First-principles data

According to MACE-MPA-0 (machine-learned potential), tetragonal AlBAs2 (P-4m2) (-0.5% uniaxial strain along [100]) has a volume per atom of 18.5 A^3/atom.

According to MACE-MPA-0 (machine-learned potential), tetragonal intermetallic Ti2Cd (I4/mmm) (-0.8% biaxial strain in the (001) plane) has a volume per atom of 18.2 A^3/atom. Experiment gives unstrained Ti2Cd (I4/mmm) a volume of 18.36 Å³/atom (diffraction).

At the r²SCAN level, trigonal cobalt nickel arsenide (CoNiAs2) (P-3m1) shows a volume per atom of 13.8 A^3/atom.

According to r2SCAN+rVV10, CuHgInI6 (C2) has a volume per atom of 43.4 A^3/atom.

At the GGA-PBEsol level, tetragonal AlBP2 (P-4m2) (at 15 GPa) shows a volume per atom of 14.2 A^3/atom.

According to DFT-LDA, YGa2 (P6/mmm) has a volume per atom of 19.5 A^3/atom. Measurements on it find a volume of 21.10 Å³/atom (diffraction).

According to r2SCAN+rVV10, tetragonal cesium lithium molybdenum oxide (CsLiMoO4) (I-4) has a volume per atom of 19.9 A^3/atom.

At the EAM (force field) level, L12 Pt3Pb (Pm-3m) shows a volume per atom of 18.8 A^3/atom. In experiments on it, the volume is 16.71 Å³/atom (diffraction).

According to r²SCAN, monoclinic barium copper tungsten oxide (Ba2CuWO6) (C2/c) has a volume per atom of 13.4 A^3/atom. Measurements on Ba2CuWO6 (I4/m) find a volume of 13.37 Å³/atom (diffraction).

According to r²SCAN, rhombohedral PaIO6 (R-3) has a volume per atom of 15.2 A^3/atom.

According to r2SCAN+U, triclinic lithium nickel aluminum oxide (Li2Ni3Al2O8) (P1) has a volume per atom of 8.9 A^3/atom.

According to GGA-PBE, tetragonal barium copper arsenide (BaCu2As2) (I4/mmm) has a volume per atom of 20.9 A^3/atom.

At the r²SCAN level, AlB2-type VB2 (P6/mmm) shows a volume per atom of 7.8 A^3/atom. Experimentally, it has a volume of 7.82 Å³/atom (diffraction).

According to GGA-PBEsol, NaLiGa2Te4 (I-4) has a volume per atom of 31.7 A^3/atom.

At the GGA-PBE level, gallium antimonide (GaSb) (+0.75% biaxial strain in the (110) plane) shows a volume per atom of 30.6 A^3/atom.

According to r2SCAN+rVV10, trigonal tantalum lead selenide (TaPb4Se2) (P-3m1) has a volume per atom of 26.7 A^3/atom.

At the GGA-PBEsol level, AlB2-type ZrB2 (P6/mmm) (+0.5% biaxial strain in the (10-10) plane) shows a volume per atom of 10.2 A^3/atom. When unstrained ZrB2 (P6/mmm) is measured, the volume is 10.18 Å³/atom (diffraction).

At the GGA-PBE level, K2PdAs2 (Cmcm) shows a volume per atom of 29.2 A^3/atom.

According to r2SCAN+rVV10, tetragonal RbFe2Cl2F5 (P4/mbm) has a volume per atom of 17.9 A^3/atom.

According to GGA-PBEsol, YPtSb (F-43m) has a volume per atom of 23.2 A^3/atom. In experiments on it, the volume is 23.05 Å³/atom (diffraction).

According to DFT-LDA, YNi2B2C (I4/mmm) has a volume per atom of 10.2 A^3/atom.

At the r²SCAN level, cubic intermetallic Li2Pt (Fm-3m) shows a volume per atom of 17.0 A^3/atom. As measured, Li2Pt (P6/mmm) has a volume of 13.46 Å³/atom (diffraction).

According to r²SCAN, cubic intermetallic MgPtGa2 (F-43m) has a volume per atom of 16.2 A^3/atom.

At the r2SCAN+rVV10 level, monoclinic RuAs2P2 (P2_1/c) shows a volume per atom of 17.0 A^3/atom.

At the r²SCAN level, L12 FePt3 (Pm-3m) shows a volume per atom of 14.6 A^3/atom. In the lab, it shows a volume of 14.42 Å³/atom (diffraction).

At the GGA-PBE level, tetragonal lanthanum iridium silicide (LaIrSi) (I4_1md) shows a volume per atom of 21.9 A^3/atom. As measured, LaIrSi (P213) has a volume of 21.47 Å³/atom (diffraction).

At the PET-MAD-S 1.6 (machine-learned potential) level, rock-salt PbSe (Fm-3m) (-2.4% biaxial strain in the (001) plane) shows a volume per atom of 28.4 A^3/atom. Experiment gives unstrained PbSe (Fm-3m) a volume of 28.67 Å³/atom (298 K, diffraction).

According to r²SCAN, Ge2RuI6 (C2/m) has a volume per atom of 36.2 A^3/atom.

At the r²SCAN level, GeSi3O8 (C2) shows a volume per atom of 14.3 A^3/atom.

At the r²SCAN level, cubic intermetallic YNi (Pm-3m) shows a volume per atom of 19.1 A^3/atom. In the lab, YNi (Pnma) shows a volume of 20.34 Å³/atom (diffraction).

According to rev-vdW-DF2, trigonal SnPd4Te5Se5 (P3m1) has a volume per atom of 23.3 A^3/atom.

At the r²SCAN level, trigonal tantalum tungsten molybdenum phosphide (TaWMoP3) (P3m1) shows a volume per atom of 14.9 A^3/atom.